formula; space group; system; method; remark; result; experimental value
Pb3O4; P42/mbc; +2% uniaxial strain along [100], other dimensions held; PBEsol; -; "hole effective mass m_h* harmonically averaged over directions 1.157 m0; strain energy E_s 0.884 meV atom⁻¹; uniaxial stress σ (positive in tension) 0.892 GPa"; -
MgCo2O4; Fd-3m; -; r²SCAN; -; "ρ 5.19 g/cm^3; decomposition energy ΔE_d (compound minus competing phases) -32 meV atom⁻¹; cohesive energy (E_coh) 5.06 eV/atom"; -
hexagonal Y3Zr7Si6; P-62m, no. 189; -; r²SCAN; -; formation enthalpy -0.80 eV/atom; -
tetragonal Sc2BC2; I4/mmm, no. 139; -; r²SCAN+rVV10; -; "ρ 3.52 g/cm^3; decomposition energy ΔE_d (compound minus competing phases) -23 meV atom⁻¹; cohesive energy (E_coh) 6.75 eV/atom; total density of states (TDOS) at E_F 0.34 per eV per atom"; -
monoclinic BaY(BO3)(CO3); P21/m, no. 11; -; r²SCAN; -; computed minimum direct band gap 5.31 eV; -
rhombohedral V2WRu9; R3m, no. 160; -; r²SCAN; -; "G 137 GPa; elastic modulus 356 GPa"; -
monoclinic Cd3AsI3; Cm, no. 8; start: r²SCAN; G0W0 from r²SCAN; -; "minimum direct band gap E_g (G0W0 on r2SCAN) 1.98 eV; G₀W₀/r²SCAN gap difference E_g(direct) − E_g(fundamental) 0.03 eV"; -
orthorhombic ZrWB2; Amm2, no. 38; -; PBE; -; formation enthalpy -0.63 eV/atom; -
zinc-blende boron monophosphide; -; -; GFN1-xTB (tight binding); -; atomic volume 12.0 Å³ per atom; volume = 11.77 Å³/atom (diffraction)
tetragonal GaAlP2; I-42d, no. 122; -; PBEsol; -; "hole effective mass m_h* harmonically averaged over directions 0.276 m0; G_H 49.10 GPa; E_VRH 123.7 GPa; c11 130.9 GPa; c12 63.35 GPa"; -
Hf2Se; P-3m1; (0001) surface; r²SCAN+rVV10; -; E_vac − E_F 4.96 eV; -
trigonal MgCd2Se3; P3m1, no. 156; -; PBEsol; -; atomic volume 27.5 Å³ per atom; -
tetragonal CaCuF4; I4/mcm, no. 140; H(i)×, 24-atom cell; LDA; -; "net μ_spin per cell 3 μ_B; largest local magnetic moment (spin contribution) 0.602 μ_B"; -
TiMoO2(PO4)2; P4/n; -; r²SCAN+rVV10; -; computed minimum direct band gap 2.50 eV; -
triclinic SrCa2WO6; P-1, no. 2; -; HSE06; -; computed band-gap energy 4.78 eV; -
rhombohedral silver tantalate (AgTaO3); R-3c, no. 167; -; r²SCAN; -; "ρ 9.23 g/cm^3; decomposition energy ΔE_d (compound minus competing phases) -1 meV atom⁻¹; cohesive energy (E_coh) 6.10 eV/atom"; AgTaO3 (perovskite type): density = 9.244 g/cm³ (X-ray cell volume)
ZnWO4; P2/c; -; r²SCAN+rVV10; -; atomic volume 10.8 Å³ per atom; volume = 11.07 Å³/atom (293 K, diffraction)
tetragonal CaSc2GaC; P4/mmm, no. 123; -; r²SCAN; -; "ρ 3.52 g/cm^3; decomposition energy ΔE_d (compound minus competing phases) 194 meV atom⁻¹; cohesive energy (E_coh) 4.56 eV/atom; total density of states (TDOS) at E_F 0.77 per eV per atom"; -
tetragonal ScAlN2; P4/mmm, no. 123; -1% uniaxial strain along [110]; PBEsol on HSE06 bands + spin-orbit coupling; doubtful; "directionally averaged electron mobility at 300 K 338.0 cm2/V·s; longitudinal electron mobility (parallel to stress, 300 K) 533.0 cm2/V·s; electron mobility μ_e at 300 K averaged over directions normal to the stress axis 240.4 cm2/V·s; hole mobility at 300 K averaged over x, y and z 251.7 cm2/V·s; μ_p (∥ stress, 300 K) 392.1 cm2/V·s; average hole mobility perpendicular to the stress at 300 K 181.5 cm2/V·s"; -
tetragonal RbTaO2F2; P4/mmm, no. 123; -; r²SCAN+rVV10; -; "ρ 5.75 g/cm^3; decomposition energy ΔE_d (compound minus competing phases) 21 meV atom⁻¹; cohesive energy (E_coh) 6.01 eV/atom"; -
B2 tin monotelluride; -; -; r²SCAN+rVV10, for the best-conducting or the mean polarisation; -; ħω_p of the lowest plasmon (most conductive polarisation or polarisation average) 15.55 eV; -
hexagonal LiAg; P-6m2, no. 187; -; PET-MAD-S 1.6 (machine-learned potential); -; atomic volume 16.0 Å³ per atom; LiAg (Pm-3m): volume = 15.90 Å³/atom (diffraction)
orthorhombic La2NiAu; Amm2, no. 38; -; r²SCAN; -; net magnetic moment μ 0.00 μB/atom; -
2H-LiNbS2; P63/mmc; -; HSE06@PBE; -; computed band-gap energy 1.07 eV; -